{"formula": "FeWN2 (P63/mmc, Z = 2, powder diffraction)", "source": "experimental", "volume of the unit cell": "78.41 Å³, or 9.80 Å³ per atom"}
{"formula": "YbH3 (cubic, Fm-3m, Z = 4)", "source": "experimental", "volume of the unit cell": "139.8 Å³, or 8.74 Å³ per atom"}